Calculations on MgAuAl (Pnma, no. 62) (pH: 7) with a Pourbaix diagram (r2SCAN, with tabulated energies of ions and oxides) yield a Pourbaix decomposition energy at pH 7 and 1.23 V of 4.46 eV/atom and an atomic fraction lost to dissolution or gas evolution at pH 7 and 1.23 V (excluding O and H) of 33 %.
Calculations on SrAl4 (I4/mmm) (pH: 7) with a Pourbaix diagram (r2SCAN, with tabulated energies of ions and oxides) yield a Pourbaix decomposition energy at pH 7 and 1.23 V of 7.90 eV/atom and an atomic fraction lost to dissolution or gas evolution at pH 7 and 1.23 V (excluding O and H) of 20 %.
With a Pourbaix diagram (r2SCAN+U, with tabulated energies of ions and oxides), we obtain for KCoO₂ (I4̄2d, no. 122) (pH: 7) a Pourbaix decomposition energy at pH 7 and 1.23 V of 0.40 eV/atom, an atomic fraction lost to dissolution or gas evolution at pH 7 and 1.23 V (excluding O and H) of 50 % and a volume of oxygen-bearing solid decomposition products relative to the original volume at 1.23 V and pH 7 of 0.5.
Calculations on NaHoIn6 (P4/mmm) (pH: 7) with a Pourbaix diagram (r2SCAN, with tabulated energies of ions and oxides) yield a Pourbaix decomposition energy at pH 7 and 1.23 V of 4.69 eV/atom, an atomic fraction lost to dissolution or gas evolution at pH 7 and 1.23 V (excluding O and H) of 25 % and a volume of oxygen-bearing solid decomposition products relative to the original volume at 1.23 V and pH 7 of 1.9.
With a Pourbaix diagram (r2SCAN, with tabulated energies of ions and oxides), we obtain for NaW₂O₆ (Fm3̄m, no. 225) (pH: 7) a Pourbaix decomposition energy at pH 7 and 1.23 V of 0.19 eV/atom, an atomic fraction lost to dissolution or gas evolution at pH 7 and 1.23 V (excluding O and H) of 100 % and a volume of oxygen-bearing solid decomposition products relative to the original volume at 1.23 V and pH 7 of 0.0.
Calculations on La₃Lu₃Se₇S₂ (P2₁/m, no. 11) (pH: 7) with a Pourbaix diagram (r2SCAN, with tabulated energies of ions and oxides) yield a Pourbaix decomposition energy at pH 7 and 1.23 V of 4.14 eV/atom, an atomic fraction lost to dissolution or gas evolution at pH 7 and 1.23 V (excluding O and H) of 100 % and a volume of oxygen-bearing solid decomposition products relative to the original volume at 1.23 V and pH 7 of 0.0.
With a Pourbaix diagram (r2SCAN+rVV10, with tabulated energies of ions and oxides), we obtain for Ca₂BiI (R3̄m, no. 166) (pH: 7) a Pourbaix decomposition energy at pH 7 and 1.23 V of 3.41 eV/atom, an atomic fraction lost to dissolution or gas evolution at pH 7 and 1.23 V (excluding O and H) of 50 % and a volume of oxygen-bearing solid decomposition products relative to the original volume at 1.23 V and pH 7 of 0.6.